Simulation summary

Within DFT-r2SCAN, AlIO$_{6}$Sr in P$\bar{3}$1c, No. 163 is found to have an average second-order on-site IFC of Sr atoms of 106 N/m, an average second-order on-site IFC of Al atoms of 320 N/m, an average second-order on-site IFC of I atoms of 947 N/m and an average second-order on-site IFC of O atoms of 257 N/m.
Conduction electrons in CTGS (Ca$_{3}$Ga$_{3}$O$_{14}$Si$_{2}$Ta) was studied in r²SCAN + SOC, where its Seebeck coefficient α for a doping density of 1e+18/cm³ at 900 K equals -672 uV/K, its Seebeck coefficient α for a doping density of 1e+19/cm³ at 900 K equals -474 uV/K, its Seebeck coefficient α for a doping density of 1e+20/cm³ at 900 K equals -281 uV/K and its Seebeck coefficient α for a doping density of 1e+21/cm³ at 900 K equals -105 uV/K.
Mg$_{30}$NiO$_{32}$V in P4/mmm, No. 123 was studied in r²SCAN+U, where its energy separation to the next valence band of the same spin equals 0.00 eV.
Within r²SCAN+rVV10, Te$_{2}$Ti in R$\bar{3}$m, No. 166 (remark: has imaginary modes) is found to have a maximum imaginary frequency in the phonon spectrum (given as negative) of -15 1/cm and an ω$_{max}$ of 275 1/cm.
Within r²SCAN + SOC, Fe$_{5}$Sn in P$\bar{3}$m1, No. 164 is found to have a magneto-crystalline anisotropy energy density K$_{MCA}$ of 1.21 MJ/m³, a MCA energy of 0.12 meV per magnetic atom, a magnetic anisotropy field H$_{K}$ of 1.6 T, a magnetic hardness parameter κ of 0.64, a theoretical (BH)_max of 749 kJ/m³ and a spin magnetization of 1.94 T.
Within DFT-r2SCAN, NZnZr$_{3}$ in Cmcm, No. 63 is found to have a resistivity at 300 K with current parallel to a of 29 micro-ohm cm, a b-axis resistivity at 300 K of 170 micro-ohm cm and a c-axis resistivity at 300 K of 81 micro-ohm cm.
Within r²SCAN+rVV10, C7H8AgN3O4 in #2 is found to have a hole effective mass at 15° from [1$\bar{1}$$\bar{1}$] of 0.87 m_e and a hole effective mass at 7° from the b axis of 3.3 m_e.
Ba4LaCrTi4O15 in #65 was studied in r²SCAN+U shifted to the HSE06 gap, where its long-wavelength index of refraction equals 2.27, its electronic part of the relative permittivity (ε$_{el}$) equals 5.16, its refractive index at a wavelength of 589 nm equals 2.36, its Δn (long-wavelength limit) equals 0.023, its 589 nm birefringence equals 0.034 and its constringence equals 17.
Within r²SCAN+rVV10, C$_{4}$H$_{8}$N$_{2}$OS in P2$_{1}$/c, No. 14 is found to have a mean Bader effective charge Q$_{B}$ of C of 0.56 e, a mean Bader effective charge Q$_{B}$ of H of 0.21 e, a mean Bader effective charge Q$_{B}$ of O of -1.25 e, a mean Bader effective charge Q$_{B}$ of N of -1.32 e and a mean Bader effective charge Q$_{B}$ of S of -0.05 e.
Cs$_{2}$InS$_{4}$Sc in P$\bar{3}$m1, No. 164 was studied in DFT (LDA), where its C33 equals 109.4 GPa, its C44 equals 28.34 GPa, its Poisson's ratio (Voigt–Reuss–Hill average) equals 0.278, its longitudinal sound velocity v$_{l}$ (polycrystalline) equals 4.456 km/s, its polycrystalline transverse sound velocity equals 2.472 km/s and its Debye temperature from elastic wave velocities equals 281.8 K.
Within r²SCAN+rVV10, Cl$_{4}$H$_{4}$LuN in C2/c, No. 15 is found to have an electric field gradient V$_{zz}$ at N of -0.62 ×10²¹ V/m², an asymmetry parameter η of the N EFG tensor of 0.57, an absolute value of eQV_zz/h at the nitrogen nucleus of 0.304 MHz, a highest nuclear quadrupole resonance frequency of nitrogen of 0.272 MHz, an electric field gradient V$_{zz}$ at Lu of 8.76 ×10²¹ V/m² and an asymmetry parameter η of the Lu EFG tensor of 0.68.
Within r²SCAN with HSE06 band edges, C on O's site in CaH2P2O7 in C2/c (site 4e at 0 0.53 0.25, in the growth that favours it most) (remark: further charges may be stable) is found to have an E$_{f}$(q = -2, E$_{F}$ = E$_{VBM}$) of 14.18 eV.
A (100)-oriented surface of CaIn$_{4}$Ir in Pmma, No. 51 (terminated by a half layer of In, with In and CaIrIn beneath) was studied in DFT-r2SCAN, where its γ$_{surf}$ equals 1.03 J m-2.
Br in Cmce, No. 64 (under 1 GPa) was studied in rVV10, where its atomic volume equals 29.3 Å³ per atom. Measurements on Br (Cmce) at ambient pressure find a volume of 32.99 Å³/atom (170 K, diffraction).
Rh$_{3}$Ti$_{2}$Y in P4/mmm, No. 123 (with the lattice vectors of YHf$_{2}$Rh$_{3}$) was studied in PET-OMat-S (machine-learned potential), where its lowest q = 0 optical phonon frequency ν$_{opt}$ (minus sign if imaginary) equals 52.97 1/cm.
As$_{4}$NiPd$_{3}$Sr$_{2}$ in P$\bar{4}$m2, No. 115 was studied in DFT-r2SCAN, where its formation energy equals -0.77 eV per atom.
GeSr$_{2}$Zn$_{3}$ in Pmm2, No. 25 was studied in DFT-PBEsol, where its electron-phonon resistivity at 300 K equals 30.9 micro-ohm cm.
rock-salt PbSe in Fm$\bar{3}$m, No. 225 was studied in HSEsol, where its shear modulus (isotropic average) equals 32.3 GPa, its effective isotropic Young modulus Y equals 81.3 GPa, its ν$_{iso}$ equals 0.259, its C11 equals 143 GPa, its C12 equals 12.7 GPa and its C13 equals 12.7 GPa. In the lab, it shows a shear modulus of 25.4 GPa, a Young's modulus of 65.2 GPa (300 K, ultrasonic pulse-echo), a Poisson's ratio of 0.29 (300 K, ultrasonic pulse-echo), a C11 of 124 GPa (300 K) and a C12 of 19.3 GPa (rock salt, 298 K).
Within DFT-r2SCAN, AsCa$_{5}$N$_{5}$ in Pbcm, No. 57 is found to have a formation energy relative to the convex hull of 0.0 meV per atom, an atomisation energy per atom of 4.33 eV per atom and a theoretical density of 3.41 g cm⁻³.
amorphous Ti43Nb36Ta21 oxide was studied in r²SCAN+rVV10 (remark: a learned potential made the glass), where its Cahill-Pohl lower limit to the thermal conductivity at 300 K equals 0.97 W m-1 K-1, its high-temperature k$_{min}$ from the Cahill model equals 1.1 W m-1 K-1, its P-wave velocity V$_{P}$ equals 5.16 km/s and its shear wave speed equals 2.81 km/s.
Zn4Se3S in Pmn21 was studied in r²SCAN+rVV10, where its K$_{0}$ equals 71 GPa.
Within r²SCAN + SOC, hole-type charge carriers in Rb$_{2}$Te$_{5}$ in C2/m, No. 12 (remark: The undoped crystal's own electrons and holes change the coefficient by 10 μV/K or more up to 10¹⁸ per cm³ at 600 K and up to 10¹⁹ at 900 K, and the second set's often at heavier doping and lower temperature too. Those values, of which some even have their sign reversed, hang on the gap, and on giving electrons and holes the same relaxation time. r2SCAN usually makes a gap too narrow. HSE06 gives these bands a gap of 0.76 eV) is found to have a maximum power factor divided by relaxation time at 300 K with a Seebeck coefficient magnitude of at least 100 μV/K of 3.1 ×10¹⁰ W/(m K² s).
Li$_{2}$PaScSe$_{4}$ in P2/m, No. 10 was studied in DFT-r2SCAN, where its electric field gradient V$_{zz}$ at Sc equals 0.43 ×10²¹ V/m², its asymmetry parameter η of the Sc EFG tensor equals 0.78, its absolute value of eQV_zz/h at the scandium nucleus equals 2.28 MHz and its highest nuclear quadrupole resonance frequency of scandium equals 0.457 MHz.
RbCa2PuCl8 in P2/m was studied in r²SCAN+U, where its width of the fully spin-polarized energy window below the VBM equals 1.25 eV and its opposite-spin CBM relative to the overall CBM equals 1.65 eV.